When C54-titanium disilicide (at 12 gigapascals) is calculated with DFT-PBEsol, the volume is 13 A^3/atom. Measurements on TiSi2 (Fddd) at ambient pressure find a volume of 14.14 Å³/atom (diffraction).
When AlB2-type TiB2 [P6/mmm] is calculated with DFT-PBEsol, the volume is 8 A^3/atom. Measurements on it find a volume of 8.59 Å³/atom (diffraction).
When B2 AlIr ((001)-plane biaxial strain: -1.5%) is calculated with optB86b-vdW, the electronic density of states near the Fermi level (within about 0.2 eV) is 0.305 states/eV per atom, the Drude ħω_p (rms average over x, y and z) is 4.663 eV, the ab-plane unscreened plasma frequency is 4.402 eV, the c-axis Drude plasma frequency is 5.146 eV, the directionally averaged resistivity–mean free path product is 17.32 10⁻¹⁶ Ω m² and the resistivity–mean free path product in the basal plane is 26.11 10⁻¹⁶ Ω m².
We ran DFT-r2SCAN on WMgLaNaO6 [R3] and found that its highest zone-centre vibrational wavenumber excluding the longitudinal-optical (LO) shift is 849 1/cm, its ν (strongest Raman line) is 849 1/cm, its scattering efficiency S of the strongest band at Raman shifts above 50 cm⁻¹ is 301.1 10⁻⁹ per cm and steradian, its total Raman efficiency S_tot for shifts above 50 cm⁻¹ without LO lines is 1005.8 10⁻⁹ per cm and steradian and its integrated intensity of the strongest Raman peak relative to the total above 50 cm⁻¹ (LO modes excluded) is 30 %.
We ran DFT-r2SCAN on Zr2NiS4 [Pm] and found that its calculated density is 4.52 g/cm3 and its cohesive energy (E_coh) is 5.55 eV/atom.
When t-barium tetrafluorostannate ((001)-plane biaxial strain: -0.8%) is calculated with PBE+D3(BJ), the lattice constant a is 4.360 Å, the length of lattice vector c is 10.99 Å, the calculated density is 5.280 g/cm3, the average nearest-neighbor distance is 2.341 Å, the minimum distance from Sn to its nearest neighbors is 2.101 Å and the largest Sn–ligand distance in the first coordination shell is 2.275 Å. In the lab, unstrained BaSnF4 (P4/nmm) shows a = 4.354, c = 11.251 Å (synchrotron powder XRD). In the lab, unstrained BaSnF4 (tetragonal, P4/nmm) shows a density of 5.15 g/cm³ (X-ray density).
When PbPt5Ge [P4/mmm] is calculated with DFT-r2SCAN, the lowest plasma frequency ωp along any direction is 2.40 eV, the maximum directional plasma frequency ωp,max is 2.58 eV, the root-mean-square band velocity at EF is 5.74 10⁵ m/s, the ρλ is 48.6 10⁻¹⁶ Ω m², the resistivity × electron MFP, best axis is 48.3 10⁻¹⁶ Ω m² and the resistivity times electron mean free path along the axis where the product is largest is 49.2 10⁻¹⁶ Ω m².
When hexagonal molybdenum phosphide (+1.5% [1-100] uniaxial strain, lateral dimensions fixed) is calculated with DFT-PBEsol, the λe-ph is 0.269 and the electronic mean free path at T = 300 K is 10.69 nm.
We ran DFT-r2SCAN on In2Zr [Cmmm] and found that its formation energy per atom is -0.4 eV/atom. Measurements on In2Zr (I41/amd) find a formation enthalpy of -114.6 kJ/mol (298 K, drop solution calorimetry in liquid aluminium).
We ran GFN1-xTB (tight binding) on alpha-tin [Fd-3m] ((110)-plane biaxial strain: -0.8%) and found that its energy relative to the unstrained structure is 1.331 meV atom⁻¹ and its average in-plane normal stress (+ tensile, − compressive) is -0.758 GPa.
We ran DFT-PBEsol on ordered HgTe0.5S0.5 [Fmmm] and found that its electronic density of states near the Fermi level (within about 0.2 eV) is 0.499 states/eV per atom.
We ran DFT-r2SCAN on Nb2TiCN2 [P-6m2] and found that its formation energy per atom is -1.1 eV/atom.